Calculated properties

With r2SCAN, we obtain for PdRuSc6 (I4/mmm) an energy above the convex hull of 74 meV per atom, a cohesive energy of 4.69 eV/atom, a N(EF) of 0.67 per eV per atom, a bare linear specific-heat coefficient γb of 12.72 mJ/(mol K²) and a crystal density of 4.68 g/cm³.
Calculations on RuScGe (P-62m) (element: Ge) with r2SCAN, harmonic yield an upper bound over lower bound of the lowest forbidden phonon frequency range (DFT-r2SCAN, 1 if there is none) of 1, an E_ZPE (r2SCAN) of 36.8 meV per atom, a DFT (r2SCAN) vibrational entropy at T = 298 K of 86.7 J/(mol K), a r2SCAN Ge-projected mean phonon frequency ⟨ω⟩ of 198 1/cm, a ⟨F⟩_Ge (r²SCAN) of 194 N/m and a single-axis r.m.s. atomic displacement √⟨u²⟩ of Ge at T = 0 K (r2SCAN meta-GGA) of 0.0377 angstrom.
Calculations on CaPt5Ge2 (Immm) with r2SCAN yield an energy above the convex hull of 13 meV per atom, a cohesive energy of 5.45 eV/atom, a N(EF) of 0.31 per eV per atom, a bare linear specific-heat coefficient γb of 5.92 mJ/(mol K²), a crystal density of 13.96 g/cm³ and an E_form (SOC) of -0.637 eV/atom.
With PBEsol+DMFT, we obtain for Ni2Ga2Sn (P-3m1) (-3% biaxial strain in the (0001) plane) an electronic specific heat coefficient of 3.150 mJ/(mol K²).
With PBEsol+DMFT, we obtain for ZnRh2B2 (I4/mmm) an electronic specific heat coefficient of 3.030 mJ/(mol K²).
With PET-MAD, harmonic, on a structure that the potential relaxed and DFT didn't, we obtain for Ag4NiTe4 (P-1) an upper-to-lower edge frequency ratio of the lowest phonon band gap (machine-learning potential, 1 if no gap) of 1.15, a zero-point energy from a machine-learned potential of 17.8 meV per atom and a vibrational entropy at 298 K from a machine-learning potential of 435.6 J/(mol K).
Calculations on α-Cu2P2O7 (C2/c) with r2SCAN yield a vibrational contribution to the entropy at 50 K of 14 J/(mol K), a vibrational contribution to the entropy at 100 K of 51 J/(mol K), a vibrational contribution to the entropy at 200 K of 124 J/(mol K), a vibrational contribution to the entropy at 298 K of 189 J/(mol K), a vibrational contribution to the entropy at 600 K of 337 J/(mol K) and a vibrational contribution to the entropy at 1000 K of 464 J/(mol K).
With r2SCAN, we obtain for Al6Zr2Y (P6/mmm) an energy above the convex hull of 103 meV per atom, a cohesive energy of 4.61 eV/atom, a N(EF) of 0.31 per eV per atom, a bare linear specific-heat coefficient γb of 6.66 mJ/(mol K²) and a crystal density of 4.25 g/cm³.
Calculations on Ti4AuN2S (P-6m2) with r2SCAN yield an energy above the convex hull of 53 meV per atom, a cohesive energy of 5.82 eV/atom, a N(EF) of 0.71 per eV per atom, a bare linear specific-heat coefficient γb of 13.36 mJ/(mol K²), a crystal density of 7.31 g/cm³ and an E_form (SOC) of -1.488 eV/atom.
With PBEsol with the coupling to phonons, we obtain for ZrB12 (Fm-3m) an electronic heat capacity coefficient γel of 4.75 mJ/(mol K²). As measured, it has a Sommerfeld coefficient of 4.4 mJ/(mol K²) (at low temperatures, from the heat capacity, on a single crystal).
With PBEsol+DMFT, we obtain for spinel CuRh2S4 (Fd-3m) an electronic specific heat coefficient of 15.491 mJ/(mol K²).
Calculations on Ir2Ca2Ge2B (C2/m) with r2SCAN yield an energy above the convex hull of 0.0 meV per atom, a cohesive energy of 5.41 eV/atom, a N(EF) of 0.25 per eV per atom, a bare linear specific-heat coefficient γb of 4.06 mJ/(mol K²), a crystal density of 7.92 g/cm³ and an E_form (SOC) of -0.773 eV/atom.
Calculations on Mo6PdTe6 (C2) with r2SCAN+rVV10 yield an energy above the convex hull of 16 meV per atom, a cohesive energy of 4.51 eV/atom, a N(EF) of 0.49 per eV per atom, a bare linear specific-heat coefficient γb of 14.9 mJ/(mol K²), a crystal density of 7.50 g/cm³ and an E_form (SOC) of -0.236 eV/atom.
With r2SCAN, we obtain for Sn12Ag4Ca (Im-3) an energy above the convex hull of 153 meV per atom, a cohesive energy of 3.05 eV/atom, a N(EF) of 0.42 per eV per atom, a bare linear specific-heat coefficient γb of 16.8 mJ/(mol K²), a crystal density of 6.96 g/cm³ and an E_form (SOC) of 0.053 eV/atom.
With r2SCAN, we obtain for Pt9ZnSn2 (P4/mmm) an energy above the convex hull of 0.0 meV per atom, a cohesive energy of 5.32 eV/atom, a N(EF) of 0.58 per eV per atom, a bare linear specific-heat coefficient γb of 16.4 mJ/(mol K²), a crystal density of 18.05 g/cm³ and an E_form (SOC) of -0.358 eV/atom.
Calculations on Y2Te5 (Cmcm) with r2SCAN+rVV10 yield an energy above the convex hull of 12 meV per atom, a cohesive energy of 4.24 eV/atom, a N(EF) of 0.16 per eV per atom, a bare linear specific-heat coefficient γb of 2.59 mJ/(mol K²), a crystal density of 6.55 g/cm³ and an E_form (SOC) of -1.206 eV/atom.
With r2SCAN, we obtain for Ru2NbHf (P4/mmm) an energy above the convex hull of 66 meV per atom, a cohesive energy of 6.87 eV/atom, a N(EF) of 0.83 per eV per atom, a bare linear specific-heat coefficient γb of 7.80 mJ/(mol K²), a crystal density of 12.07 g/cm³ and an E_form (SOC) of -0.526 eV/atom.
Calculations on AlAgSiS4 (I-4) with PBEsol yield a lowest optical-branch frequency at the BZ center (negative for an imaginary mode) of 67.35 1/cm, a relative permittivity εr (electronic contribution, averaged over directions) of 6.061, a mean linear expansion coefficient α at 300 K of 9.010 ppm/°C, a Grüneisen constant γ at 300 K of 0.670, a constant-pressure heat capacity (Cp) at 300 K of 150.01 J/(mol K) and a S at 298.15 K of 192.08 J/(mol K).
With r2SCAN+U, we obtain for Sr6BiFeB6O18 (R-3) an isochoric heat capacity CV at T = 50 K of 112 J/(mol K), an isochoric heat capacity CV at T = 100 K of 275 J/(mol K), an isochoric heat capacity CV at T = 200 K of 451 J/(mol K), an isochoric heat capacity CV at T = 298 K of 550 J/(mol K), an isochoric heat capacity CV at T = 600 K of 694 J/(mol K) and an isochoric heat capacity CV at T = 1000 K of 755 J/(mol K).
With r2SCAN, we obtain for La2Pt3Si5 (Ibam) an energy above the convex hull of 0.0 meV per atom, a cohesive energy of 5.89 eV/atom, a N(EF) of 0.27 per eV per atom, a bare linear specific-heat coefficient γb of 6.3 mJ/(mol K²), a crystal density of 9.22 g/cm³ and an E_form (SOC) of -1.055 eV/atom.
With r2SCAN, we obtain for NbW3Mo6 (P21/m) an energy above the convex hull of 6 meV per atom, a cohesive energy of 6.45 eV/atom, a N(EF) of 0.51 per eV per atom, a bare linear specific-heat coefficient γb of 11.9 mJ/(mol K²), a crystal density of 12.73 g/cm³ and an E_form (SOC) of -0.036 eV/atom.
Calculations on InNi4Pt (P-6m2) with PBEsol+DMFT yield an electronic specific heat coefficient of 36.666 mJ/(mol K²).
With r2SCAN, we obtain for Sn2AgPtBa (P4/nmm) an energy above the convex hull of 0.0 meV per atom, a cohesive energy of 4.10 eV/atom, a N(EF) of 0.45 per eV per atom, a bare linear specific-heat coefficient γb of 5.30 mJ/(mol K²), a crystal density of 8.88 g/cm³ and an E_form (SOC) of -0.662 eV/atom.
With PBEsol+DMFT, we obtain for the (100) surface of orthorhombic NbSrO3 (5.7-Å-thick slab) an electronic specific heat coefficient of 7.385 mJ/(mol K²).